DFT results

Experiment gives SrRe2O8 (phase not stated) a density of 4.95 g/cm³. According to r2SCAN, SrRe2O8 (space group P4/nbm) has a theoretical density of 4.21 g/cm3, an energy relative to competing phases of 8 meV/atom and an atomisation energy per atom of 5.79 eV atom⁻¹.
According to r²SCAN+rVV10, Sr5Mg10Al2N12 (space group Amm2, orthorhombic) (NM calculation) has a theoretical density of 3.66 g/cm3 and an atomisation energy per atom of 4.15 eV atom⁻¹.
According to r²SCAN+U+rVV10, LiTi2Cl6 (space group C2, monoclinic) has a max. atomic moment of 1.42 μB, a net magnetization of 0.00 T and an energy gain of the FM state over the most stable alternative spin configuration of -2 meV per magnetic atom.
Experiment gives CsSnBrI2 (alloy, Pm-3m) a band gap of 1.41 eV (film, 295 K, diffuse reflectance). According to r2SCAN, CsSnBrI2 perovskite (space group P4/mmm, tetragonal) has a calculated smallest direct gap of 0.481 eV.
At the r2SCAN level, ordered NaGe0.5Si0.5 (space group C2/c, monoclinic) shows a theoretical density of 2.53 g/cm3, an energy relative to competing phases of 2 meV/atom and an atomisation energy per atom of 2.81 eV atom⁻¹.
In experiments on CoO(OH) (heterogenite, R-3m), the density is 4.931 g/cm³ (calculated from X-ray cell). At the r²SCAN+rVV10 level, CoO(OH) (space group R3m, rhombohedral) shows a theoretical density of 5.02 g/cm3 and an atomisation energy per atom of 4.55 eV atom⁻¹.
At the r²SCAN+rVV10 level, NaVWO6 (space group Cm, monoclinic) shows a magnetic moment of 0.00 Bohr magnetons per atom.
According to PBEsol, AlBP2 (space group P-4m2, tetragonal) has a calculated VBM–CBM gap of 0.50 eV.